Q: What volume of the unit cell has been measured for EuSnAu (Imm2, 60 atoms per cell, diffraction)?
A: 1506 Å³, or 25.10 Å³ per atom.

Task: give the experimental result for PbS2O3 (Pbca, Z = 8, 293 K, diffraction).
Answer: volume of the unit cell 800.7 Å³, or 16.68 Å³ per atom

Task: give the experimental result for RbReO4 (I41/a, Z = 4, powder XRD).
Answer: volume of the unit cell 451 Å³, or 18.79 Å³ per atom

Task: give the experimental result for CsClO4 (H0_5 type, cubic, F-43m, 24 atoms per cell, 513 K).
Answer: volume of the unit cell 510.1 Å³, or 21.25 Å³ per atom

Q: What volume of the unit cell has been measured for CaAg (Cmcm, 8 atoms per cell, single crystal, single-crystal X-ray diffraction)?
A: 215.4 Å³, or 26.93 Å³ per atom.

Q: What volume of the unit cell has been measured for Na2Cu7Se4Cl4O14 (P-1, 31 atoms per cell, 293 K, diffraction)?
A: 469.3 Å³, or 15.14 Å³ per atom.

Task: give the experimental result for La(As3Os)4 (Im-3, 34 atoms per cell, single crystal, 295 K, single-crystal X-ray diffraction).
Answer: volume of the unit cell 623.3 Å³, or 18.33 Å³ per atom

Q: What volume of the unit cell has been measured for SrMo6Se8 (rhombohedral, R-3, 45 atoms per cell, hexagonal axes)?
A: 945.4 Å³, or 21.01 Å³ per atom.